Task: estimate the r²SCAN result for As4BeGa4Te (No. 160).
Answer: volume 22.7 Å³/atom

Q: What does r2SCAN+rVV10 give for AlH4Li (No. 65)?
A: The volume is 8.5 Å³/atom.
When AlH4Li (P21/c) is measured, the volume is 11.47 Å³/atom (diffraction).

Task: estimate the r²SCAN result for LaOSb (No. 129).
Answer: volume 24.2 Å³/atom

Task: estimate the LDA result for K2Te (Fm-3m) (at 4.5 GPa).
Answer: volume 34.6 Å³/atom
Experimentally, K2Te (Fm-3m) at ambient pressure has a volume of 46.50 Å³/atom (diffraction).

Q: What does r2SCAN+rVV10 give for CdI2-type Se2Sn?
A: The volume is 26.3 Å³/atom.
Experimentally, Se2Sn (P-3m1) has a volume of 25.64 Å³/atom (diffraction).

Task: estimate the PBEsol result for Ca2IP (No. 166).
Answer: volume 28.6 Å³/atom
When it is measured, the volume is 29.75 Å³/atom (diffraction).

Task: estimate the r2SCAN+rVV10 result for Zr2InN (P63/mmc).
Answer: volume 17.3 Å³/atom

Q: What does r²SCAN give for As2FeP2 (No. 20)?
A: The volume is 15.8 Å³/atom.

Task: estimate the PBEsol result for AgCl2Cs (No. 123).
Answer: volume 31.1 Å³/atom
As measured, AgCl2Cs (Cmcm) has a volume of 29.84 Å³/atom (diffraction).

Task: estimate the r²SCAN result for BaAlSi (P-6m2).
Answer: volume 27.9 Å³/atom

Task: estimate the r2SCAN+rVV10 result for Pd3Rb8Sb8 (No. 12).
Answer: volume 36.3 Å³/atom

Q: What does r2SCAN+U give for K2Ti2O5 (C2/c)?
A: The volume is 14.4 Å³/atom.

Task: estimate the r²SCAN result for Hg2PuF8 (C2).
Answer: volume 15.0 Å³/atom

Task: estimate the r2SCAN+U+rVV10 result for Br6MnPt (No. 148).
Answer: volume 25.9 Å³/atom

Q: What does r2SCAN+rVV10 give for Lu2Ni2Pb (I41/amd)?
A: The volume is 19.3 Å³/atom.

Task: estimate the r²SCAN result for AgF7Ir (No. 12).
Answer: volume 18.4 Å³/atom
In experiments on AgF7Ir (Pnma), the volume is 15.35 Å³/atom (diffraction).

Q: What does r²SCAN give for NaAu2In (Fm-3m)?
A: The volume is 19.4 Å³/atom.

Q: What does r²SCAN give for LuPdPtSn (F-43m)?
A: The volume is 18.6 Å³/atom.

Task: estimate the PBEsol result for galena (PbS) (No. 225) (P = 4 GPa).
Answer: volume 24.1 Å³/atom
Experimentally, PbS (Fm-3m) at ambient pressure has a volume of 26.06 Å³/atom (250 K, diffraction).

Q: What does PBE+D3(BJ) give for rock salt CaTe?
A: The volume is 31.2 Å³/atom.
Measurements on CaTe (Fm-3m) find a volume of 31.93 Å³/atom (diffraction).

Task: estimate the r²SCAN result for B8Ba3S16Sr (No. 89).
Answer: volume 21.0 Å³/atom

Q: What does HSE06 give for Fe2O5P (No. 15)?
A: The volume is 11.2 Å³/atom.
As measured, Fe2O5P (C2/c) has a volume of 11.10 Å³/atom (diffraction).

Q: What does PBE give for B1 FK?
A: The volume is 19.8 Å³/atom.
In experiments on it, the volume is 19.11 Å³/atom (diffraction).

Task: estimate the r²SCAN result for face-centered cubic Pa.
Answer: volume 25.1 Å³/atom
As measured, Pa (I4/mmm) has a volume of 24.94 Å³/atom (diffraction).

Task: estimate the MACE-MPA-0 (machine-learned potential) result for In2AlP2As (P3m1).
Answer: volume 25.5 Å³/atom

Task: estimate the r²SCAN result for ClLa3O5Zn (No. 129).
Answer: volume 16.1 Å³/atom

Q: What does r²SCAN give for Al6NiTb2 (No. 139)?
A: The volume is 19.2 Å³/atom.

Task: estimate the r2SCAN+U result for BaMo2O4 (No. 12).
Answer: volume 15.6 Å³/atom

Task: estimate the rigid-ion Morse (force field) result for Mg2O3Zn (No. 139) (+2.25% biaxial strain parallel to (001)).
Answer: volume 9.6 Å³/atom

Task: estimate the PET-OMAD-S (machine-learned potential) result for Br2Cl2Cs3Rb (No. 139).
Answer: volume 42.4 Å³/atom

Task: estimate the r²SCAN result for NbSiTa2 (No. 82).
Answer: volume 16.9 Å³/atom

Task: estimate the PBEsol result for AsCl6Li (No. 148).
Answer: volume 22.1 Å³/atom